DFT results

Dy2O2(CN2) (P-3m1), at 600 K by r2SCAN => lattice contribution to the thermal conductivity 4.2 W/mK, lattice contribution to thermal conductivity in the isotopically pure limit 4.2 W/mK, polycrystalline lattice thermal conductivity (100 nm grain size) 3.5 W/mK, lattice thermal diffusivity 1.6 mm²/s, volumetric specific heat at constant volume 2.63 MJ/(m³ K), Cv-weighted anharmonic phonon linewidth as % of frequency 6.3
tungsten ditelluride (P-6m2, hexagonal), 2D form, thickness 1 layer by r2SCAN+rVV10 => cleaving energy 0.33 J/m2
Zr6AlGa2N3 (C2/m, monoclinic) by AM05 => theoretical band gap 0.00 eV
epsilon1-copper germanide (Pmmn, orthorhombic) by r2SCAN => density 8.84 g cm⁻³, signed distance to the hull of all other phases (positive above) 15 meV per atom, cohesion energy 3.88 eV per atom, N(EF) 0.26 per eV per atom
La6In2NO (Fm-3m, cubic), C_i× center, 40-atom supercell, elemental reference states by r2SCAN => formation energy E_f 0.86 eV
tetragonal CoPt (100) deposited on cubic Cu3VS4 (110) by r2SCAN+rVV10 with HSE06 band edges (remark: this method failed a lab check: a barrier's change between two metals on one substrate) => electron injection barrier 0.886 eV, hole injection barrier 1.12 eV
Ba7Y3O2 (Cmmm) by MS-B86bl => near-Fermi-level density of states (DOS, window half-width ≈ 0.4 eV) 1.451 states/eV per atom
CoPt5Cu4 (P4/mmm, tetragonal) by r2SCAN + SOC => spin-only magnetisation 0.25 T
Ca6ZrSe8 (Fm-3m), at 300 K by r2SCAN+rVV10 => wavenumber below which vibrational modes carry 50% of the heat current 56 cm⁻¹, wavenumber below which vibrational modes carry 90% of the heat current 145 cm⁻¹
Zn3SeS2 (Cc) by r2SCAN+rVV10 => density 4.62 g cm⁻³, signed distance to the hull of all other phases (positive above) 6 meV per atom, cohesion energy 3.22 eV per atom
Cu2GaBS4 (Pna2_1, orthorhombic) by HSE06 => theoretical smallest direct band-gap energy Eg,dir 2.66 eV
tetragonal Ga2AsP (100) [zincblende (110)] with a cubic BaMoO3 (110) overlayer by r2SCAN+rVV10 => minimum interfacial distance 1.96 Å, potential step due to the interface dipole -1.08 eV
C11H14OS (P-1, triclinic) by r2SCAN+rVV10 => magnitude of CQ(S) 37.4 MHz, S NQR frequency ν_NQR (highest line) 20.5 MHz
SrMg2V2O8 (I4_1cd, tetragonal) by HSE06 => theoretical smallest direct band-gap energy Eg,dir 5.29 eV, theoretical band gap in the presence of spin-orbit coupling 5.22 eV
CrSn4 (Im-3m, cubic), with the lattice vectors of CrAl4 by LDA => min. optical phonon freq. at Γ (imag. as negative) -68.50 cm⁻¹
silver hexafluorophosphate (Fm-3m, cubic) by r2SCAN shifted to the HSE06 gap => refractive index in the long-wavelength limit 1.35, ion-clamped dielectric constant 1.83, index of refraction at 589 nm 1.36, constringence 98, direct optical absorption onset E_onset at 1 μm⁻¹ 6.35 eV, theoretical absorption onset relative to the band gap 0.88 eV
CaBi2 (Cmcm, orthorhombic) by LDA => theoretical band gap 0.00 eV [measured: band gap = 0 eV (a metal, no gap)]
Tl3Bi3PuS8 (R-3m, rhombohedral) by r2SCAN+rVV10 => energy above the hull (EAH) 27 meV per atom, cohesion energy 3.61 eV per atom, density 6.85 g cm⁻³, formation enthalpy with spin-orbit coupling -0.651 eV per atom
Ca2AlMoO6 (P21/c) by r2SCAN+U => magnitude of CQ(Al) 5.43 MHz, Al NQR frequency ν_NQR (highest line) 1.61 MHz, EFG tensor eigenvalue Vzz for Mo 8.09 ×10²¹ V/m², electric field gradient asymmetry η at the molybdenum nucleus 0.20, magnitude of CQ(Mo) 4.31 MHz, Mo NQR frequency ν_NQR (highest line) 1.28 MHz
LaAg4In2 (I4/mmm, tetragonal) by r2SCAN => bulk modulus B0 80 GPa
ScRh6Sn4 (P-6m2, hexagonal) by r2SCAN => spectral width of the indefinite-permittivity range 0.00 eV, average interband contribution to Im(ε) in the 800–2500 nm range 39
AuCu3 (P6_3/mmc, hexagonal) by MACE-MPA-0 (machine-learned potential) => E_f -0.04 eV per atom [measured: AuCu3 (L12, Pm-3m): formation enthalpy = -26.8 kJ/mol]
SrCaO(O2) (P4/nmm, tetragonal) by r2SCAN => volume 14.0 Å3/atom
PbCd2ZnSe4 (Pm, monoclinic), -2.4% (001) biaxial strain by HSE06 => theoretical band gap 1.59 eV
Sr2Pt3Zn (P6_3/mmc, hexagonal) by r2SCAN => ⟨V_Bader⟩(Sr) 17.0 Å^3, ⟨V_Bader⟩(Pt) 23.8 Å^3, ⟨V_Bader⟩(Zn) 14.4 Å^3
lanthanum copper oxytelluride (P4/nmm, tetragonal), V_Te× center, Te-rich chemical potentials by r2SCAN => formation energy E_f 2.45 eV
Mo3Nb (Cmcm, orthorhombic) by PBEsol => min. optical phonon freq. at Γ (imag. as negative) 171.9 cm⁻¹, electron-phonon mass enhancement parameter λ 0.280, electron mean free path λ (300 K) 17.15 nm
TiCoPtAl (Pmma, orthorhombic) by r2SCAN => longest Pt–X distance (X = first-shell neighbor) 2.876 Å
SrAgRhF6 (P312, trigonal) by r2SCAN => nearest-neighbour Rh–F distance 1.99 Å, nearest-neighbour Ag–F distance 2.40 Å, nearest-neighbour Sr–F distance 2.45 Å
La4Ga2O9 (P21/c) by r2SCAN => ε(0) 16.0
LaMg2Pd2Ga2 (R-3m, rhombohedral) by r2SCAN => Fermi-level DOS projected onto La 5d orbitals (per eV per La atom) 0.93, Fermi-level DOS projected onto La 4f orbitals (per eV per La atom) 0.12, Fermi-level DOS projected onto Pd 4d orbitals (per eV per Pd atom) 0.18, Fermi-level DOS projected onto Ga 4s orbitals (per eV per Ga atom) 0.031, Fermi-level DOS projected onto Ga 4p orbitals (per eV per Ga atom) 0.73
K2FeF6 (C2/m, monoclinic) by HSE06 => maximum absolute local magnetic moment on Fe (atomic-sphere integration) 3.27 Bohr magnetons, maximum absolute local magnetic moment on F (atomic-sphere integration) 0.14 Bohr magnetons